Simulation summary

Formula & Space group & Method & Result & measured \\
\hline
NbNi14Sn & P4/mmm & r2SCAN & energy above hull 53 meV/atom; cohesive energy 4.73 eV/atom; states at Fermi level 0.87 per eV per atom; unenhanced Sommerfeld coefficient 32.6 mJ/(mol K²); density 9.37 g/cm³; formation energy with spin-orbit coupling -0.052 eV/atom & - \\
orthorhombic Y4InAlO & #63 & r2SCAN & energy above hull 75 meV/atom; cohesive energy 4.83 eV/atom; states at Fermi level 0.24 per eV per atom; unenhanced Sommerfeld coefficient 3.92 mJ/(mol K²); density 4.93 g/cm³ & - \\
Hf2VTe4 & C2/m & r2SCAN+rVV10 & energy above hull 6 meV/atom; cohesive energy 4.88 eV/atom; states at Fermi level 0.37 per eV per atom; unenhanced Sommerfeld coefficient 6.02 mJ/(mol K²); density 8.50 g/cm³; formation energy with spin-orbit coupling -0.825 eV/atom & - \\
cubic ZrCrCo4 & #216 & r2SCAN & energy above hull 51 meV/atom; cohesive energy 4.79 eV/atom; states at Fermi level 1.19 per eV per atom; unenhanced Sommerfeld coefficient 16.86 mJ/(mol K²); density 7.97 g/cm³ & - \\
RhPtAl & I4mm & r2SCAN & energy above hull 64 meV/atom; cohesive energy 5.69 eV/atom; states at Fermi level 0.44 per eV per atom; unenhanced Sommerfeld coefficient 3.09 mJ/(mol K²); density 12.83 g/cm³; formation energy with spin-orbit coupling -0.764 eV/atom & - \\
orthorhombic Au6ZnAl2 & #69 & r2SCAN & energy above hull 27 meV/atom; cohesive energy 3.49 eV/atom; states at Fermi level 0.24 per eV per atom; unenhanced Sommerfeld coefficient 5.22 mJ/(mol K²); density 14.62 g/cm³; formation energy with spin-orbit coupling -0.257 eV/atom & - \\
PdCrO2 & R-3m & r2SCAN+U & energy above hull 0.0 meV/atom; states at Fermi level 0.13 per eV per atom; unenhanced Sommerfeld coefficient 1.20 mJ/(mol K²); density 7.04 g/cm³ & Sommerfeld coefficient 1.4 mJ/(mol K²) (in the antiferromagnetic state, from 0.35 to 4 K, by heat capacity, on a polycrystal) \\
monoclinic VSI & #11 & r2SCAN+rVV10 & energy above hull 43 meV/atom; cohesive energy 4.12 eV/atom; states at Fermi level 0.27 per eV per atom; unenhanced Sommerfeld coefficient 1.89 mJ/(mol K²); density 4.56 g/cm³; formation energy with spin-orbit coupling -0.961 eV/atom & - \\
hexagonal CaMg3Ni2 & #191 & r2SCAN & energy above hull 104 meV/atom; cohesive energy 2.80 eV/atom; states at Fermi level 0.58 per eV per atom; unenhanced Sommerfeld coefficient 8.16 mJ/(mol K²); density 3.30 g/cm³ & - \\
tetragonal Ba3Mg2 & #123 & r2SCAN & energy above hull 16 meV/atom; cohesive energy 1.95 eV/atom; states at Fermi level 0.87 per eV per atom; unenhanced Sommerfeld coefficient 10.25 mJ/(mol K²); density 3.24 g/cm³ & - \\
monoclinic Cu2HgSnSe3S & #8 & r2SCAN & energy above hull 11 meV/atom; cohesive energy 3.10 eV/atom; states at Fermi level 0.006 per eV per atom; unenhanced Sommerfeld coefficient 0.120 mJ/(mol K²); density 6.24 g/cm³; formation energy with spin-orbit coupling -0.346 eV/atom & - \\
orthorhombic LaPdAl4 & #51 & r2SCAN & energy above hull 106 meV/atom; cohesive energy 4.30 eV/atom; states at Fermi level 0.45 per eV per atom; unenhanced Sommerfeld coefficient 6.36 mJ/(mol K²); density 5.03 g/cm³ & - \\
cubic MgRhPtAl & #216 & r2SCAN & energy above hull 66 meV/atom; cohesive energy 5.08 eV/atom; states at Fermi level 0.43 per eV per atom; unenhanced Sommerfeld coefficient 4.08 mJ/(mol K²); density 10.23 g/cm³; formation energy with spin-orbit coupling -0.956 eV/atom & - \\
hexagonal Zr6PdGe2 & #189 & r2SCAN & energy above hull 71 meV/atom; cohesive energy 5.74 eV/atom; states at Fermi level 0.87 per eV per atom; unenhanced Sommerfeld coefficient 18.36 mJ/(mol K²); density 7.24 g/cm³ & - \\
tetragonal TlCuBr2F & #123 & r2SCAN & energy above hull 60 meV/atom; cohesive energy 2.92 eV/atom; states at Fermi level 0.26 per eV per atom; unenhanced Sommerfeld coefficient 3.05 mJ/(mol K²); density 6.70 g/cm³; formation energy with spin-orbit coupling -0.981 eV/atom & - \\
monoclinic Sc8CuSe3 & #6 & r2SCAN & energy above hull 5 meV/atom; cohesive energy 4.61 eV/atom; states at Fermi level 0.79 per eV per atom; unenhanced Sommerfeld coefficient 22.3 mJ/(mol K²); density 4.43 g/cm³ & - \\
hexagonal Hf2Zr3Ga3 & #193 & r2SCAN & energy above hull 0.0 meV/atom; cohesive energy 5.35 eV/atom; states at Fermi level 0.76 per eV per atom; unenhanced Sommerfeld coefficient 14.32 mJ/(mol K²); density 8.69 g/cm³; formation energy with spin-orbit coupling -0.565 eV/atom & - \\
tetragonal Sr2Pd4CuSb3 & #115 & r2SCAN & energy above hull 14 meV/atom; cohesive energy 3.90 eV/atom; states at Fermi level 0.46 per eV per atom; unenhanced Sommerfeld coefficient 10.8 mJ/(mol K²); density 7.73 g/cm³; formation energy with spin-orbit coupling -0.746 eV/atom & - \\
monoclinic PrCoC2 & #9 & r2SCAN & energy above hull 0.0 meV/atom; states at Fermi level 0.16 per eV per atom; unenhanced Sommerfeld coefficient 1.48 mJ/(mol K²); density 7.06 g/cm³; net moment without 4f moments 0.00 μB per formula unit & - \\
rhombohedral YFe & #166 & r2SCAN+rVV10 & energy above hull 170 meV/atom; cohesive energy 4.47 eV/atom; states at Fermi level 0.86 per eV per atom; unenhanced Sommerfeld coefficient 4.06 mJ/(mol K²); density 5.22 g/cm³ & - \\
trigonal BiNi2Te3 & #164 & r2SCAN+rVV10 & energy above hull 16 meV/atom; cohesive energy 3.52 eV/atom; states at Fermi level 0.58 per eV per atom; unenhanced Sommerfeld coefficient 8.22 mJ/(mol K²); density 8.50 g/cm³; formation energy with spin-orbit coupling -0.208 eV/atom & - \\
orthorhombic Mg5Pd2Sn2 & #64 & r2SCAN & energy above hull 126 meV/atom; cohesive energy 2.92 eV/atom; states at Fermi level 0.41 per eV per atom; unenhanced Sommerfeld coefficient 8.64 mJ/(mol K²); density 5.06 g/cm³; formation energy with spin-orbit coupling -0.334 eV/atom & - \\
tetragonal DyRhIn5 & #123 & r2SCAN & energy above hull 0.0 meV/atom; states at Fermi level 0.29 per eV per atom; unenhanced Sommerfeld coefficient 4.76 mJ/(mol K²); density 8.78 g/cm³ & - \\
hexagonal Y3Mg3RhPdCu & #174 & r2SCAN & energy above hull 0.0 meV/atom; cohesive energy 3.96 eV/atom; states at Fermi level 0.75 per eV per atom; unenhanced Sommerfeld coefficient 15.93 mJ/(mol K²); density 5.35 g/cm³ & - \\
Sr2Pd4AuSb3 & P-4m2 & r2SCAN & energy above hull 13 meV/atom; cohesive energy 3.89 eV/atom; states at Fermi level 0.43 per eV per atom; unenhanced Sommerfeld coefficient 10.1 mJ/(mol K²); density 8.46 g/cm³; formation energy with spin-orbit coupling -0.777 eV/atom & - \\
ZrNb7 & R-3m & r2SCAN & energy above hull 46 meV/atom; cohesive energy 6.29 eV/atom; states at Fermi level 1.56 per eV per atom; unenhanced Sommerfeld coefficient 29.52 mJ/(mol K²); density 8.29 g/cm³ & - \\
orthorhombic La2Ru3Si5 & #72 & r2SCAN & energy above hull 39 meV/atom; cohesive energy 5.82 eV/atom; states at Fermi level 0.26 per eV per atom; unenhanced Sommerfeld coefficient 6.2 mJ/(mol K²); density 6.88 g/cm³ & - \\
orthorhombic MgHf & #59 & r2SCAN & energy above hull 42 meV/atom; cohesive energy 4.00 eV/atom; states at Fermi level 0.50 per eV per atom; unenhanced Sommerfeld coefficient 2.36 mJ/(mol K²); density 7.54 g/cm³; formation energy with spin-orbit coupling 0.035 eV/atom & - \\
tetragonal Y2NiN2 & #139 & r2SCAN & energy above hull 92 meV/atom; cohesive energy 5.97 eV/atom; states at Fermi level 0.13 per eV per atom; unenhanced Sommerfeld coefficient 1.50 mJ/(mol K²); density 6.16 g/cm³ & - \\
tetragonal TlTe & #140 & r2SCAN+rVV10 & energy above hull 0.0 meV/atom; cohesive energy 2.70 eV/atom; states at Fermi level 0.29 per eV per atom; unenhanced Sommerfeld coefficient 1.36 mJ/(mol K²); density 8.46 g/cm³; formation energy with spin-orbit coupling -0.224 eV/atom & density 8.42 g/cm³ (tetragonal), formation enthalpy -45 kJ/mol (at 298 K, by electromotive force measurements) \\
monoclinic Na2NbReO6 & #14 & r2SCAN & energy above hull 16 meV/atom; cohesive energy 5.61 eV/atom; states at Fermi level 0.20 per eV per atom; unenhanced Sommerfeld coefficient 4.8 mJ/(mol K²); density 6.07 g/cm³; formation energy with spin-orbit coupling -2.287 eV/atom & - \\
orthorhombic LaMgBi3 & #57 & r2SCAN+rVV10 & energy above hull 48 meV/atom; cohesive energy 3.33 eV/atom; states at Fermi level 0.46 per eV per atom; unenhanced Sommerfeld coefficient 5.40 mJ/(mol K²); density 8.75 g/cm³; formation energy with spin-orbit coupling -0.585 eV/atom & - \\